| Compound | Symmetry | System | experiment | Functional | Remark | Result |
|---|---|---|---|---|---|---|
| trigonal ordered Mg2W1.5Mo1.5O8 | P3m1, no. 156 | - | - | HSE06 | - | calculated direct gap Eg^dir 2.47 eV |
| triclinic Mg3CaSb2N6 | P1, no. 1 | - | - | HLE17 | - | calculated bandgap energy 1.97 eV |
| rhombohedral Mo3Se4 | R-3, no. 148 | evaluated at temperature T = 600 K | - | r2SCAN | metallic, and in good metals electrons carry most of the heat; the lattice part leaves out scattering by electrons, so may be too high | lattice thermal conductivity 1.8 W m-1 K-1; lattice contribution to thermal conductivity in the isotopically pure limit 1.8 W m-1 K-1; lattice thermal conductivity at a grain size of 100 nm 1.3 W m-1 K-1; phonon thermal diffusivity Dph 0.99 mm²/s; heat capacity at constant volume (Cv) 1.84 MJ/(m³ K); anharmonic phonon line width in % of frequency (heat-capacity-weighted average) 3.8 |
| monoclinic ordered Rh2Al0.5Ga0.5Si2 | C2/m, no. 12 | - | - | r2SCAN | - | crystallographic density Dx 7.123 g/cm^3; avg. NN distance rNN 2.396 Å; a-axis lattice constant 12.15 Å; lattice parameter b 4.120 Å; cell length c 7.138 Å; conventional unit cell angle β 125.9 ° |
| tetragonal ZnSc2Nb3 | P4/mmm, no. 123 | - | - | HSE06 | - | K0 114 GPa |
| VP2S6 | P1 | - | - | r2SCAN+rVV10 | - | K0 26 GPa |
| monoclinic VLa2O5 | P21/c, no. 14 | - | - | r2SCAN+U | - | crystallographic density Dx 6.66 g/cm^3; E_hull (compound itself excluded from the hull) 24 meV/atom |
| a-Ga40O60 | - | native O interstitial, mean across sites | - | HSE06 | this method failed its lab check; a learned potential made the glass | E(+1/0) - E_VBM 1.51 eV; E_CBM - E(+1/0) 2.24 eV; E(0/−1) - E_VBM 2.61 eV; E_CBM - E(0/−1) 1.14 eV; E(−1/−2) - E_VBM 1.92 eV; E_CBM - E(−1/−2) 1.83 eV |
| AgNi2GaF8 | Cmmm | - | - | r2SCAN+U | - | Bader partial charge averaged over Ag sites 0.80 e; Bader partial charge averaged over Ni sites 1.52 e; Bader partial charge averaged over Ga sites 2.21 e; Bader partial charge averaged over F sites -0.76 e |
| rhombohedral Pt6Ba2BP | R-3m, no. 166 | - | - | r2SCAN | - | Ba 5d projected DOS at the Fermi level (states/eV per Ba atom) 0.22; Pt 5d projected DOS at the Fermi level (states/eV per Pt atom) 0.36; B 2p projected DOS at the Fermi level (states/eV per B atom) 0.24; P 3p projected DOS at the Fermi level (states/eV per P atom) 0.21 |
| rhombohedral NbTaCN | R-3m, no. 166 | - | - | AM05 | - | average DOS within approximately ±0.2 eV of the Fermi level 0.274 states/eV per atom |
| trigonal Al8ZrY3 | P3m1, no. 156 | - | - | r2SCAN | - | calculated bandgap energy 0.00 eV |
| monoclinic Ga2S3 | - | - | band gap = 3.05 eV (monoclinic, single crystal, 300 K, thermoreflectance) | HSE06+D3 | - | calculated direct gap Eg^dir 3.05 eV |
| Li3TlF6 | R3 | - | - | HSE06 | - | calculated direct gap Eg^dir 5.25 eV |
| GaTa2C MAX phase | - | Li replacing Ga, site fraction 1/8 | - | HSE06 | - | substitutional energy 1.18 eV |
| orthorhombic Ni2MnY2Si5 | Ibam, no. 72 | - | - | r2SCAN | - | ΔHf -0.74 eV atom⁻¹ |